[DFT-r2SCAN] InAlN2 [Pmc21]: volume at 300 K = 12.87 Å³/atom, density at 300 K = 5.48 g/cm³, static bulk modulus = 172 GPa, bulk modulus at 0 K = 168 GPa, bulk modulus at 300 K = 167 GPa, heat capacity at constant pressure at 300 K = 70.0 J/(mol K)
[r2SCAN+rVV10] Ba5Bi3 [P6_3/mcm]: volume at 300 K = 44.88 Å³/atom, density at 300 K = 6.08 g/cm³, static bulk modulus = 25 GPa, bulk modulus at 0 K = 25 GPa, bulk modulus at 300 K = 23 GPa, heat capacity at constant pressure at 300 K = 203.2 J/(mol K) [measured: density = 6.31 g/cm³ (Mn5Si3 type, X-ray diffraction)]
[DFT-r2SCAN] Hf2Ge [I4/mcm]: volume at 300 K = 19.34 Å³/atom, density at 300 K = 12.30 g/cm³, static bulk modulus = 141 GPa, bulk modulus at 0 K = 140 GPa, bulk modulus at 300 K = 137 GPa, heat capacity at constant pressure at 300 K = 72.9 J/(mol K)
[DFT-r2SCAN] V3B2 [P4/mbm]: volume at 300 K = 9.86 Å³/atom, density at 300 K = 5.88 g/cm³, static bulk modulus = 269 GPa, bulk modulus at 0 K = 263 GPa, bulk modulus at 300 K = 261 GPa, heat capacity at constant pressure at 300 K = 91.5 J/(mol K) [measured: volume = 10.02 Å³/atom (diffraction), density = 5.83 g/cm³ (X-ray)]
[DFT-r2SCAN] LaRhGe2 [Cmcm]: volume at 300 K = 20.90 Å³/atom, density at 300 K = 7.69 g/cm³, static bulk modulus = 106 GPa, bulk modulus at 0 K = 104 GPa, bulk modulus at 300 K = 102 GPa, heat capacity at constant pressure at 300 K = 98.4 J/(mol K)
[DFT-r2SCAN] orthorhombic W2C: volume at 300 K = 12.53 Å³/atom, density at 300 K = 16.78 g/cm³, static bulk modulus = 351 GPa, bulk modulus at 0 K = 346 GPa, bulk modulus at 300 K = 343 GPa, heat capacity at constant pressure at 300 K = 60.9 J/(mol K) [measured: W2C (hexagonal): density = 17.34 g/cm³ (theoretical)]
[DFT-r2SCAN] Sr3ScRhO6 [R-3c]: volume at 300 K = 13.76 Å³/atom, density at 300 K = 5.56 g/cm³, static bulk modulus = 124 GPa, bulk modulus at 0 K = 120 GPa, bulk modulus at 300 K = 117 GPa, heat capacity at constant pressure at 300 K = 228 J/(mol K)
[DFT-r2SCAN] monoclinic LaVO4: volume at 300 K = 14.07 Å³/atom, density at 300 K = 4.99 g/cm³, static bulk modulus = 105 GPa, bulk modulus at 0 K = 102 GPa, bulk modulus at 300 K = 100 GPa, heat capacity at constant pressure at 300 K = 114.0 J/(mol K) [measured: volume = 13.90 Å³/atom (293 K, diffraction), bulk modulus = 106 GPa (equation of state)]
[DFT-r2SCAN] ScAl7N8 [Cm]: volume at 300 K = 10.97 Å³/atom, density at 300 K = 3.27 g/cm³, static bulk modulus = 198 GPa, bulk modulus at 0 K = 193 GPa, bulk modulus at 300 K = 193 GPa, heat capacity at constant pressure at 300 K = 251 J/(mol K)
[DFT-r2SCAN] hexagonal La2O2S: volume at 300 K = 20.07 Å³/atom, density at 300 K = 5.66 g/cm³, static bulk modulus = 104 GPa, bulk modulus at 0 K = 102 GPa, bulk modulus at 300 K = 100 GPa, heat capacity at constant pressure at 300 K = 112.0 J/(mol K) [measured: volume = 19.70 Å³/atom (diffraction), density = 5.77 g/cm³]
[DFT-r2SCAN] Gd3GaO6 [Cmc21]: volume at 300 K = 14.00 Å³/atom, density at 300 K = 7.56 g/cm³, static bulk modulus = 144 GPa, bulk modulus at 0 K = 141 GPa, bulk modulus at 300 K = 138 GPa, heat capacity at constant pressure at 300 K = 204 J/(mol K) [measured: volume = 13.89 Å³/atom (diffraction)]
[DFT-r2SCAN] HfO2 [Pca2_1]: volume at 300 K = 11.24 Å³/atom, density at 300 K = 10.37 g/cm³, static bulk modulus = 223 GPa, bulk modulus at 0 K = 216 GPa, bulk modulus at 300 K = 211 GPa, heat capacity at constant pressure at 300 K = 57.3 J/(mol K) [measured: HfO2 (P21/c): volume = 11.53 Å³/atom (diffraction); HfO2 (PbCl2 type, Pnma): bulk modulus = 340 GPa; HfO2 (phase not stated): density = 10.2 g/cm³, heat capacity = 60.25 J/(mol K) (298.15 K)]
[DFT-r2SCAN] Mg3V2O8 [R-3m]: volume at 300 K = 11.09 Å³/atom, density at 300 K = 3.49 g/cm³, static bulk modulus = 125 GPa, bulk modulus at 0 K = 121 GPa, bulk modulus at 300 K = 119 GPa, heat capacity at constant pressure at 300 K = 235 J/(mol K) [measured: Mg3V2O8 (orthorhombic, Cmce): density = 3.473 g/cm³ (calculated from X-ray cell)]
[DFT-r2SCAN] ε1-Cu3Ge: volume at 300 K = 12.60 Å³/atom, density at 300 K = 8.68 g/cm³, static bulk modulus = 143 GPa, bulk modulus at 0 K = 140 GPa, bulk modulus at 300 K = 132 GPa, heat capacity at constant pressure at 300 K = 100.4 J/(mol K)
[DFT-r2SCAN] alpha-Ta5Si3 [I4/mcm]: volume at 300 K = 15.89 Å³/atom, density at 300 K = 12.92 g/cm³, static bulk modulus = 229 GPa, bulk modulus at 0 K = 227 GPa, bulk modulus at 300 K = 224 GPa, heat capacity at constant pressure at 300 K = 180.0 J/(mol K) [measured: volume = 15.76 Å³/atom (diffraction), density = 13.06 g/cm³ (X-ray), heat capacity = 181.34 J/(mol K) (298.15 K)]
[DFT-r2SCAN] Ti2AlC MAX phase [P63/mmc]: volume at 300 K = 13.99 Å³/atom, density at 300 K = 4.00 g/cm³, static bulk modulus = 146 GPa, bulk modulus at 0 K = 143 GPa, bulk modulus at 300 K = 141 GPa, heat capacity at constant pressure at 300 K = 79.6 J/(mol K) [measured: density = 4.1 g/cm³ (211 MAX phase), bulk modulus = 144 GPa (polycrystal, ultrasonic speeds of sound), heat capacity = 78 J/(mol K) (ceramic, 298 K)]
[DFT-r2SCAN] perovskite GdGaO3: volume at 300 K = 11.35 Å³/atom, density at 300 K = 8.05 g/cm³, static bulk modulus = 196 GPa, bulk modulus at 0 K = 191 GPa, bulk modulus at 300 K = 188 GPa, heat capacity at constant pressure at 300 K = 100.5 J/(mol K)
[DFT-r2SCAN] Al8SbAs7 [F-43m]: volume at 300 K = 23.82 Å³/atom, density at 300 K = 3.76 g/cm³, static bulk modulus = 72 GPa, bulk modulus at 0 K = 71 GPa, bulk modulus at 300 K = 71 GPa, heat capacity at constant pressure at 300 K = 355 J/(mol K)
[DFT-r2SCAN] YZnPO [R-3m]: volume at 300 K = 16.61 Å³/atom, density at 300 K = 5.03 g/cm³, static bulk modulus = 108 GPa, bulk modulus at 0 K = 106 GPa, bulk modulus at 300 K = 103 GPa, heat capacity at constant pressure at 300 K = 88.4 J/(mol K)
[r2SCAN+rVV10] MgZnSn2As4 [I-4]: volume at 300 K = 26.30 Å³/atom, density at 300 K = 4.95 g/cm³, static bulk modulus = 60 GPa, bulk modulus at 0 K = 59 GPa, bulk modulus at 300 K = 58 GPa, heat capacity at constant pressure at 300 K = 188.0 J/(mol K)
[r2SCAN+rVV10] In7AlAs8 [F-43m]: volume at 300 K = 27.52 Å³/atom, density at 300 K = 5.39 g/cm³, static bulk modulus = 62 GPa, bulk modulus at 0 K = 61 GPa, bulk modulus at 300 K = 61 GPa, heat capacity at constant pressure at 300 K = 378 J/(mol K)
[DFT-r2SCAN] chalcopyrite BeSnAs2 [I-42d]: volume at 300 K = 22.44 Å³/atom, density at 300 K = 5.13 g/cm³, static bulk modulus = 68 GPa, bulk modulus at 0 K = 67 GPa, bulk modulus at 300 K = 66 GPa, heat capacity at constant pressure at 300 K = 87.6 J/(mol K)
[DFT-r2SCAN] SrBi2O6 [P-31m]: volume at 300 K = 16.19 Å³/atom, density at 300 K = 6.85 g/cm³, static bulk modulus = 73 GPa, bulk modulus at 0 K = 72 GPa, bulk modulus at 300 K = 70 GPa, heat capacity at constant pressure at 300 K = 180.9 J/(mol K) [measured: volume = 15.77 Å³/atom (diffraction)]
[r2SCAN+U] Sr3NiScO6 [C2/c]: volume at 300 K = 13.45 Å³/atom, density at 300 K = 5.19 g/cm³, static bulk modulus = 121 GPa, bulk modulus at 0 K = 118 GPa, bulk modulus at 300 K = 115 GPa, heat capacity at constant pressure at 300 K = 231 J/(mol K)